| Compound | Symmetry | System | Functional | Remark | Result | observed |
|---|---|---|---|---|---|---|
| Sc2TeO6 | P321 | holes | r2SCAN with spin–orbit coupling | The holes are so heavy that they may hop rather than move in bands, which the calculation assumes | highest power factor normalised by the relaxation time at 300 K 5.8 ×10¹⁰ W/(m K² s); highest power factor normalised by the relaxation time at 600 K 7.5 ×10¹⁰ W/(m K² s); highest power factor normalised by the relaxation time at 900 K 8.2 ×10¹⁰ W/(m K² s) | - |
| tetragonal BiCaBaF | P4/nmm | - | r2SCAN+SOC | - | conduction-band effective mass 0.69 m₀ | - |
| orthorhombic Mo2VSi6 | C222 | - | r²SCAN | - | vanadium 3d density of states at the Fermi energy per eV per vanadium atom 0.78; molybdenum 4d density of states at the Fermi energy per eV per molybdenum atom 0.51; silicon 3p density of states at the Fermi energy per eV per silicon atom 0.039 | - |
| trigonal TcRb2F6 | P-3m1 | - | HSE06 | - | high-frequency relative permittivity 2.24; refractive index n 1.50; birefringence magnitude 0.025; optical reflectivity at photon energies below Eg 0.040; electronic polarizability αe 10.3 Å³ per formula unit | - |
| monoclinic V2Na5N5 | C2/m | - | r²SCAN | - | mean atoms-in-molecules (AIM) charge on Na 0.83 e; mean atoms-in-molecules (AIM) charge on V 1.88 e; mean atoms-in-molecules (AIM) charge on N -1.58 e | - |
| rhombohedral AcNaTe2 | R-3m | - | r2SCAN+rVV10 | - | mean energy of the filled tellurium 5p states measured from the valence band edge -1.27 eV | - |
| monoclinic InCu2Ge | P2_1/m | - | r²SCAN | - | free-carrier plasma energy without interband screening 7.01 eV; minimum principal-axis bare plasma energy ħω_p,min 6.40 eV; energy of the lowest plasmon mode 13.79 eV; −ε′/ε″ (633 nm) 0.65; percentage of solar radiation absorbed by an opaque slab 25 %; fraction of daylight transmitted by a 10-nm-thick film 17 % | - |
| orthorhombic Ga4RhMg | Pmma | - | r²SCAN | - | V/N 16.9 Å3/atom | - |
| cubic NbGdBa2O6 | Fm-3m | - | r2SCAN with spin–orbit coupling | - | spin magnetization μ₀M 0.53 T | - |
| βII-ZnLi2SiO4 | - | at 600 K | r²SCAN | - | median phonon MFP for thermal transport 37 nm; median heat-carrier speed 3.4 km/s; median τ of heat-carrying phonons 9.2 ps | - |
| rhombohedral WCoY2O6 | R-3 | spins ferromagnetic | r²SCAN | - | magnetic moment per atom 0.30 μB per atom | - |
| hexagonal GaN | - | F–P complex (F_i–P_N) | HSE06 | - | total magnetic moment in charge state +3 0 μ_B; total magnetic moment in charge state +1 0 μ_B; total magnetic moment in charge state -1 0 μ_B | - |
| orthorhombic PuPdTlSe3 | Cmcm | - | r2SCAN+rVV10 | - | magnetic moment per atom 0.00 μB per atom | - |
| orthorhombic Al3ZnSr2 | Pmm2 | - | r²SCAN | - | volume-specific absorption cross-section σ_abs/V of a small sphere in H₂O (400–700 nm) 26 μm²/μm³; volume-specific absorption cross-section σ_abs/V of a small sphere in H₂O (700–1350 nm) 5.5 μm²/μm³ | - |
| BaHf0.75Ti0.25O3/K0.5Ag0.5TaO3 on NdScO3(001) | - | - | a dielectric-dependent hybrid with spin–orbit coupling | this method failed a lab check: barrier for electrons | conduction-band offset (K0.5Ag0.5TaO3 minus BaHf0.75Ti0.25O3) -0.535 eV | - |
| tetragonal SrBaTe4 | P4/nbm | - | r2SCAN with spin–orbit coupling | The undoped crystal's own electrons and holes change the coefficient by 10 μV/K or more up to 10¹⁸ per cm³ at 600 K and up to 10¹⁹ at 900 K, and the second set's often at heavier doping and lower temperature too. Those values hang on the gap, and on giving electrons and holes the same relaxation time. r2SCAN usually makes a gap too narrow. HSE06 gives these bands a gap of 0.94 eV | Seebeck coefficient S (undoped, DOS scattering, 300 K) 823 μV/K; Seebeck coefficient S (undoped, DOS scattering, 600 K) 455 μV/K; Seebeck coefficient S (undoped, DOS scattering, 900 K) 315 μV/K | - |
| cubic Cr4Nb5Ta7 | P-43m | - | PET-OMat-S (machine-learned potential) | - | formation energy per atom 0.07 eV/atom | - |
| monoclinic Pt6Pd2V | C2/m | - | r²SCAN | - | plasma frequency ωp 3.99 eV; rms band velocity at the Fermi level 2.91 ×10⁵ m/s; λ × ρ0 10.5 ×10⁻¹⁶ Ω m²; ωp,min 3.06 eV; Drude plasma energy (maximum over directions) 4.78 eV; resistivity–mean free path product along the best axis 8.08 ×10⁻¹⁶ Ω m² | - |
| tetragonal Cr2B | I4/mcm | - | r²SCAN | has imaginary modes; without LO-TO splitting | highest optical phonon frequency at Γ 671 cm-1 | - |
| hexagonal Al3AgY3Si2 | P-62m | - | r²SCAN | - | mean atoms-in-molecules (AIM) charge on Y 1.55 e; mean atoms-in-molecules (AIM) charge on Ag -2.01 e; mean atoms-in-molecules (AIM) charge on Al 0.66 e; mean atoms-in-molecules (AIM) charge on Si -2.32 e | - |
| C10H20I2N2O2Si2 | P21/c | - | r²SCAN | - | r2SCAN band gap without spin-orbit coupling 3.56 eV | - |
| Li4Mn(BO3)2 | Pnnm | - | HSE06 | - | size of the largest magnetic moment inside any manganese atomic sphere 4.32 μ_B | - |
| tetragonal RhCo4 | I4/m | -1% biaxial strain in the (001) plane | HSE06 | - | theoretical E_gap 0.00 eV | - |
| monoclinic CuIrSr6 | C2/m | - | r2SCAN+rVV10 | metallic, and in good metals electrons carry most of the heat | ratio of bulk modulus to shear modulus 1.70; longitudinal speed of sound 2.79 km/s; transverse sound velocity 1.60 km/s; average sound speed v_avg 1.78 km/s; Debye temperature 152 K; minimal lattice thermal conductivity (k_min) 0.27 W/m-K | - |
| triclinic MoCl5 | P-1 | - | r2SCAN+U+rVV10 | - | mean atoms-in-molecules (AIM) charge on Mo 2.13 e; mean atoms-in-molecules (AIM) charge on Cl -0.43 e | - |
| chalcopyrite ZnSiAs2 | - | - | DD-r2SCANH with spin-orbit coupling | - | theoretical E_gap 1.77 eV | band gap = 1.7 eV |
| orthorhombic PdSe2F | C222_1 | +1% uniaxial strain along [100] | r²SCAN | - | min. optical phonon freq. at Γ (imag. as negative) 61.00 cm-1 | - |
| orthorhombic In3Mg13 | Amm2 | - | r²SCAN | - | indium 5s density of states at the Fermi energy per eV per indium atom 0.12; indium 5p density of states at the Fermi energy per eV per indium atom 0.36 | - |
| α-SnS | Pnma | - | r2SCAN+rVV10 | - | hole effective mass along [010] 0.15 m₀; a-axis hole effective mass 0.25 m₀; c-axis hole effective mass 1.0 m₀ | hole mass = 0.2 m_e (orthorhombic, single crystal, in the basal plane, infrared free-carrier reflection), hole mass = 0.95 m_e (orthorhombic, density-of-states) |
| rhombohedral MnCoN2 | R3m | - | r2SCAN with spin–orbit coupling | - | anisotropy constant K -0.23 MJ/m³; magnetic anisotropy energy (MAE) -0.029 meV per magnetic atom | - |
| monoclinic GaIn3As3Sb | Pm | +0.75% uniaxial strain along [001] | PBEsol | - | min. optical phonon freq. at Γ (imag. as negative) 31.01 cm-1 | - |
| film of cubic magnesium phosphide (110) on α-Ge3N4(10-10) | - | - | r2SCAN+rVV10 | - | work of separation W_sep 1.83 J m-2; minimum atom–atom distance between film and substrate 1.72 Å; interface dipole -0.05 eV | - |